Mo on As's site in CaMg(AsO4)F (space group C2/c) was studied in r2SCAN with HSE06 band edges, where its ZPL (h⁺ capture at q = 0) equals 4.55 eV, its E_rel (h⁺ capture at q = 0) equals 1.63 eV, its average vibrational quantum for hole capture by a center of charge 0 equals 77 meV, its lower bound on the HR factor for hole capture at charge 0 equals 21.2 and its free-to-bound emission peak (radiative hole capture, initial q = 0) equals 2.92 eV. Within r2SCAN meta-GGA, ordered Hf0.5Ti0.5In (space group P4/mmm) is found to have a modulus of elasticity in shear of 58.1 GPa, an E of 146 GPa, a Poisson's ratio ν of 0.25, a density of 9.30 g/cm3, a K of 98.7 GPa and a universal anisotropic index of 0.62. Within r2SCAN meta-GGA, Ca14Zn4Al12O35 (space group F23) is found to have an atomic volume of 12.6 Å³/atom. Within r2SCAN+rVV10, TaS5 (space group P2_1/m) is found to have a distance between nearest sulfur atoms of 2.00 Å and a nearest-neighbour bond length d(Ta–S) of 2.43 Å. Within r2SCAN+U, IrCoAgF6 (space group P-31c) (evaluated at temperature T = 300 K) is found to have a 3rd-order/2nd-order force ratio in percent for thermal displacements with classical statistics of 20, a four-phonon scattering as a percentage of all scattering of heat-carrying phonons of 14 and a percentage of κ_lat carried by phonon coherences of 18. Within MACE-MPA-0+D3(BJ) (machine-learned potential), RbBiH (space group P-1) is found to have an atomic volume of 30.5 Å³/atom. Al3Ni2La2 (space group C2/m) was studied in r2SCAN meta-GGA, where its elastic constant C46 equals -0.7 GPa. Within r2SCAN+rVV10, As2Se3 (space group P2_1/m) is found to have a bulk modulus K of 29 GPa. Experiment gives As2Se3 (amorphous) a bulk modulus of 14.038 GPa (298 K, isothermal, ultrasonic interferometry). Within HSE06 hybrid DFT, Cu3Au-type Ir3V is found to have an atomic volume of 13.6 Å³/atom. When it is measured, the volume is 13.85 Å³/atom (diffraction). 1T-TaS2 (space group P-3m1) (-1.2% biaxial strain in the (0001) plane) was studied in rVV10, where its frequency of the lowest Γ-point optical mode (negative values denote imaginary frequencies) equals 211.4 1/cm. ZnCuPd6 (space group P4/mmm) was studied in r2SCAN meta-GGA (remark: metallic, and in good metals electrons carry most of the heat), where its ratio of bulk modulus to shear modulus equals 4.05, its longitudinal wave velocity equals 4.57 km/s, its vt equals 1.97 km/s, its average sound velocity equals 2.22 km/s, its Debye temperature equals 273 K and its κL,min equals 0.80 W/mK. Pt5ZnP (space group P4/mmm) was studied in vdW-DF-C09, where its mean density of states in a window of roughly ±0.2 eV centred on EF equals 0.435 states/eV per atom.